Formula; Symmetry; Case; Method; Remark; Result; experiment
HfPdSi; Pnma; -; r2SCAN+SOC; The undoped crystal's own electrons and holes change the coefficient by 10 μV/K or more up to 10²⁰ per cm³ at 300 K, up to 10²¹ at 600 K and up to 10²¹ at 900 K, and the second set's often at heavier doping and lower temperature too. Those values, of which some even have their sign reversed, hang on the overlap, and on giving electrons and holes the same relaxation time. HSE06 gives these bands no gap; "σ/τ (undoped, 300 K) 20 ×10¹⁸ per Ω m s; σ/τ (undoped, 600 K) 25 ×10¹⁸ per Ω m s; σ/τ (undoped, 900 K) 32 ×10¹⁸ per Ω m s"; -
BaCr2Se4; Pmmn; -; r2SCAN+rVV10; -; "conduction-band effective mass along a 0.90 m₀; m_e* along c 1.5 m₀"; -
P63/mmc Co(10-11) on Pm-3m ZrRu(110); -; -; r2SCAN+rVV10; -; "separation work 4.50 J/m^2; d_min (film–substrate) 2.54 angstrom; work function of Co minus that of ZrRu 0.58 eV"; -
Ga8As7P; F-43m; at 600 K; r²SCAN; -; "lattice thermal conductivity (k_L) 16 W/(m·K); isotopically pure lattice thermal conductivity 16 W/(m·K); κ_L at 100 nm grain size 7.4 W/(m·K); lattice component of thermal diffusivity 8.7 mm²/s; C_V 1.81 MJ/(m³ K); heat-capacity-weighted anharmonic phonon linewidth as a percentage of frequency 1.3"; -
Mo2CF2; P-3m1; (0001) surface; r2SCAN+D4; -; surface ionization energy 5.2 eV; -
IrIn2SnBr; P4/mmm; -; r2SCAN+rVV10; -; average volume per atom 27 Å3/atom; -
Sc2Te3; R-3; -; r2SCAN+rVV10; -; "root-mean-square displacement of scandium along the c axis at 298 K 0.099 angstrom; u_rms,⊥c(Sc, 298 K) 0.101 angstrom; root-mean-square displacement of tellurium along the c axis at 298 K 0.100 angstrom; u_rms,⊥c(Te, 298 K) 0.097 angstrom"; -
BaGe2; P6/mmm; -; PBEsol+SOC; -; average volume per atom 27 Å3/atom; BaGe2 (I41/amd): volume 27.76 Å³/atom (diffraction)
ScPd6Al; P4/mmm; -; r²SCAN; -; "imaginary part of the interband dielectric function at 3 eV 14; imaginary part of the interband dielectric function at 5 eV 6.6"; -
GeSi7; Cm; on the lattice of SnSi7; HSE06; -; calculated direct gap E_g,dir 1.502 eV; -
SrCo2Ga2; Fddd; -; r2SCAN+rVV10; -; formation energy -0.1 eV per atom; -
Ca2Pt4AuGe3; P-4m2; -; r²SCAN; -; worst-axis resistivity scaling figure of merit ρ_0 × λ 28.8 ×10⁻¹⁶ Ω m²; -